[PBEsol+DMFT] WMo2O8 [P-3m1]: coefficient of the T-linear term in the electronic heat capacity = 8.00 mJ/(mol K²)
[PBEsol+DMFT] Co2Ga2S5 [P6_3/mmc, no. 194]: coefficient of the T-linear term in the electronic heat capacity = 59.274 mJ/(mol K²)
[PBEsol+DMFT] TiAu2 [I4/mmm, no. 139]: coefficient of the T-linear term in the electronic heat capacity = 6.894 mJ/(mol K²)
[PBEsol+DMFT] CrP2 [C2/m, no. 12]: coefficient of the T-linear term in the electronic heat capacity = 2.172 mJ/(mol K²)
[PBEsol+DMFT] MgCuZn2Se4 [I-42m, no. 121], +2% uniaxial deformation along [100]: coefficient of the T-linear term in the electronic heat capacity = 10.336 mJ/(mol K²)
[PBEsol+DMFT] CaMn2P2 [P2_1/m, no. 11]: coefficient of the T-linear term in the electronic heat capacity = 43.825 mJ/(mol K²)
[PBEsol+DMFT] TaNb2N3 [P4/mmm, no. 123]: coefficient of the T-linear term in the electronic heat capacity = 11.652 mJ/(mol K²)
[PBEsol+DMFT] γ′-TaCo3: coefficient of the T-linear term in the electronic heat capacity = 11.164 mJ/(mol K²)
[PBEsol+DMFT] Y2Rh3Ge [R-3m, no. 166]: coefficient of the T-linear term in the electronic heat capacity = 7.908 mJ/(mol K²)
[PBEsol+DMFT] Nb6C2ON3 [Cm]: coefficient of the T-linear term in the electronic heat capacity = 4.98 mJ/(mol K²)
[PBEsol+DMFT] ScPdSi [P-62m, no. 189]: coefficient of the T-linear term in the electronic heat capacity = 4.083 mJ/(mol K²) [expt.: ScPdSi (Pnma): Sommerfeld coefficient 4.89 mJ/(mol K²) (from 1.9 to 6 K, from the heat capacity, on a polycrystal)]
[PBEsol+DMFT] NiCo4Ge2 [R-3m, no. 166], -1.5% (0001) biaxial strain: coefficient of the T-linear term in the electronic heat capacity = 33.936 mJ/(mol K²)
[PBEsol+DMFT] TiTaAl4(010) slab [Cmcm, no. 63], film 6.1 angstroms in thickness: coefficient of the T-linear term in the electronic heat capacity = 8.964 mJ/(mol K²)
[PBEsol+DMFT] Y2Co4Si3P [P4mm, no. 99], -1% uniaxial deformation along [110]: coefficient of the T-linear term in the electronic heat capacity = 20.84 mJ/(mol K²)
[PBEsol+DMFT] LaCoSi [P4/nmm, no. 129]: coefficient of the T-linear term in the electronic heat capacity = 9.171 mJ/(mol K²)
[PBEsol+DMFT] Heusler NbCo2Al [Fm-3m, no. 225], under +1.5% shear between [001] and [110]: coefficient of the T-linear term in the electronic heat capacity = 27.304 mJ/(mol K²)
[PBEsol+DMFT] MgHfTiAg [Cmm2, no. 35]: coefficient of the T-linear term in the electronic heat capacity = 4.836 mJ/(mol K²)
[PBEsol+DMFT] NiAu [P4/nmm, no. 129]: coefficient of the T-linear term in the electronic heat capacity = 16.212 mJ/(mol K²)
[PBEsol+DMFT] C15 ZrCo2 [Fd-3m], +0.5% biaxial strain in the (001) plane: coefficient of the T-linear term in the electronic heat capacity = 13.572 mJ/(mol K²)
[PBEsol+DMFT] NbPd [P4/mmm, no. 123]: coefficient of the T-linear term in the electronic heat capacity = 4.200 mJ/(mol K²)
[PBEsol+DMFT] Ru6CoNi3 [P4mm, no. 99], -2.4% (001) biaxial strain: coefficient of the T-linear term in the electronic heat capacity = 45.90 mJ/(mol K²)
[PBEsol+DMFT] FeMn [Pmma, no. 51]: coefficient of the T-linear term in the electronic heat capacity = 8.484 mJ/(mol K²)
[PBEsol+DMFT] Pt2CoAl3 [P4/mmm]: coefficient of the T-linear term in the electronic heat capacity = 9.270 mJ/(mol K²)
[PBEsol+DMFT] CrCo4 [I4/m]: coefficient of the T-linear term in the electronic heat capacity = 40.990 mJ/(mol K²)
[PBEsol+DMFT] NbWS4 [P2/m]: coefficient of the T-linear term in the electronic heat capacity = 9.324 mJ/(mol K²)
[PBEsol+DMFT] dhcp Pd: coefficient of the T-linear term in the electronic heat capacity = 7.619 mJ/(mol K²) [expt.: Pd (Fm-3m): Sommerfeld coefficient 9.42 mJ/(mol K²) (low-temperature calorimetry)]
[PBEsol+DMFT] Hf2Ir2Co2GaAl [P-4m2, no. 115], -2.4% (001) biaxial strain: coefficient of the T-linear term in the electronic heat capacity = 26.056 mJ/(mol K²)
[PBEsol+DMFT] ScAgNiGa [F-43m, no. 216]: coefficient of the T-linear term in the electronic heat capacity = 6.660 mJ/(mol K²)
[PBEsol+DMFT] CoFe7B4 [Amm2, no. 38], at 6 GPa: coefficient of the T-linear term in the electronic heat capacity = 131.0 mJ/(mol K²)
[PBEsol+DMFT] MnV5B8 [C2]: coefficient of the T-linear term in the electronic heat capacity = 29.55 mJ/(mol K²)
[PBEsol+DMFT] TaRhAl2(110) slab [P4/mmm, no. 123], film 4.1 angstroms in thickness: coefficient of the T-linear term in the electronic heat capacity = 3.368 mJ/(mol K²)
[PBEsol+DMFT] HfTiNi2Si2 [Amm2, no. 38]: coefficient of the T-linear term in the electronic heat capacity = 8.898 mJ/(mol K²)